Computed values

## Y3Pd7Ge2 [I4/mmm, No. 139]
DFT (r2SCAN) results
mean Bader charge on yttrium atoms: 1.77 e
mean Bader charge on palladium atoms: -0.71 e
mean Bader charge on germanium atoms: -0.15 e

## Sr6SeS5 [C2/m], interstitial Se, in the growth that favours it most
r2SCAN+rVV10 with HSE06 band edges results
remark: further charges may be stable
ΔEf(q = +2) with the Fermi energy at the VBM: 1.18 eV

## AgFe4F14 [C2/c, No. 15]
r2SCAN+U results
maximum altermagnetic spin splitting: 0.05 eV
average altermagnetic (AM) splitting of opposite-spin bands: 0.010 eV
energy of the lowest non-altermagnetic order relative to the lowest altermagnetic order: 16.5 meV per magnetic atom

## Y2Ga2Al3 [C2/m, No. 12]
DFT (r2SCAN) results
atomic volume: 20 Å³ per atom

## corundum-type Lu2S3, T/K = 600
DFT (r2SCAN) results
frequency at 50% cumulative lattice thermal conductivity: 36 cm-1
frequency at 90% cumulative lattice thermal conductivity: 100 cm-1

## Ni2MnTe3 [P21/m]
r2SCAN+rVV10, from the optical spectrum results
plasma frequency of the Drude term: 2.74 eV

## K3BiNp2Se6 [C2/m, No. 12]
r2SCAN+rVV10 results
energy above the convex hull: 0.0 meV per atom
E_coh: 4.13 eV/atom
mass density: 5.83 g/cc
E_form (SOC): -1.422 eV/atom

## Y3As2Bi [P-3m1, No. 164], (0001) in-plane biaxial strain of -0.8%
hybrid DFT (HSE06) results
theoretical energy gap: 0.0 eV

## PdIn [Pm-3m, No. 221], (110) in-plane biaxial strain of +3.6%
SCAN results
average DOS within approximately ±0.2 eV of the Fermi level: 0.334 states/eV per atom
elastic strain energy: 20.75 meV per atom
mean in-plane stress σ∥ (positive = tensile): 5.375 GPa

## In2GaAl2Sb5 [Imm2]
DFT-LDA results
lowest zone-centre optic mode frequency (negative when imaginary): 40.11 cm-1

## K2NpS3 [C2/m]
r2SCAN+rVV10 shifted to the HSE06 gap results
theoretical absorption edge offset above Eg: 0.02 eV
optical absorption edge at 10 μm⁻¹ (direct transitions only): 2.68 eV
linear absorption coefficient (direct transitions, 589 nm): 0.00 per μm
ideal PCE at 0.5 μm absorber thickness (direct transitions only): 9.9 %

## trigonal La2O3(0001)/orthorhombic OsAs2(010) heterojunction
r2SCAN+rVV10 with HSE06 band edges results
valence band step from OsAs2 to La2O3: -1.81 eV
conduction band step from OsAs2 to La2O3: 2.21 eV

## NaV2O5 [Pmmn, No. 59]
r2SCAN+U results
abs(CQ) for V: 6.61 MHz
highest pure quadrupole resonance frequency of vanadium: 1.37 MHz

## Sr3NiZn2 [Pnma, No. 62]
DFT (r2SCAN) results
Ni 3d electron count per atom (filled states): 9.2
band center ε_3d − EF of occupied Ni states: -1.53 eV
Zn 3d electron count per atom (filled states): 10
band center ε_3d − EF of occupied Zn states: -7.34 eV

## BaSnO3 [R-3, No. 148]
r2SCAN+D3(BJ)-ATM results
lowest zone-centre optic mode frequency (negative when imaginary): 103.6 cm-1
mean high-frequency relative permittivity: 3.755
directionally averaged long-wavelength refractive index: 1.938
signed birefringence (nε − nω): -0.063
lab value: BaSnO3 (Pm-3m): refractive index = 2.07 (single crystal, at 800 nm, melt-grown, ellipsometry); BaSnO3 (cubic perovskite, Pm-3m): electronic permittivity = 4.3 (single crystal, 300 K, spectroscopic ellipsometry)

## Pr2Co2SiC [Immm, No. 71]
DFT (r2SCAN) results
free-carrier plasma energy without interband screening: 1.84 eV
lowest plasmon energy: 14.57 eV
solar absorptance of an opaque sample: 48 %
daylight transmittance of a 10 nm film: 30 %
average interband ε₂ between 800 and 2500 nm: 35

## LiAgF5 [I-4, No. 82]
DFT (r2SCAN) results
Im ε_inter at ħω = 3 eV: 1.7
Im ε_inter at ħω = 5 eV: 1.8

## CaLaAl3O7 [P2_1, No. 4], hole transport
HSE06 with spin–orbit coupling results
remark: The holes are so heavy that they may hop rather than move in bands, which the calculation assumes
Seebeck coefficient at 900 K and a carrier concentration of 1e+18 cm⁻³: 833 uV/K
Seebeck coefficient at 900 K and a carrier concentration of 1e+19 cm⁻³: 634 uV/K
Seebeck coefficient at 900 K and a carrier concentration of 1e+20 cm⁻³: 436 uV/K
Seebeck coefficient at 900 K and a carrier concentration of 1e+21 cm⁻³: 240 uV/K

## Ga5PAs3Sb [R3m, No. 160], tellurium on the arsenic site (site 1 of 3), site fraction 1/12
DFT (PBEsol) results
remark: doubtful
substitution energy E_sub: 0.7 eV

## Sr2CaTeO6 [R-3, No. 148]
DFT (r2SCAN) results
pressure derivative of the band gap: 72.2 meV/GPa
theoretical volumetric deformation potential of the energy gap: -8.62 eV
theoretical dE_g^dir/d ln V: -9.04 eV
bulk modulus B: 119 GPa

## Ag2Mg(SeO3)2 [C2/m, No. 12]
DFT (r2SCAN) results
Bader volume averaged over Ag sites: 17.2 Å3
Bader volume averaged over Mg sites: 4.8 Å3
Bader volume averaged over Se sites: 13.1 Å3
Bader volume averaged over O sites: 13.0 Å3

## SnVS3Se [P3m1]
optB88-vdW results
magnetic moment: 0.1 μ_B/atom

## SrZn2Ge2 [I4/mmm]
DFT (r2SCAN) results
abs(CQ) for Zn: 6.72 MHz
highest pure quadrupole resonance frequency of zinc: 2.02 MHz
electric field gradient Vzz at Ge: 7.75 ×10²¹ V/m²
Ge quadrupolar asymmetry parameter ηQ: 0.00
abs(CQ) for Ge: 36.8 MHz
highest pure quadrupole resonance frequency of germanium: 6.13 MHz

## Ga4Al4N5As3 [Cm, No. 8]
r2SCAN+SOC results
average DOS within approximately ±0.4 eV of the Fermi level: 0.051 states/eV per atom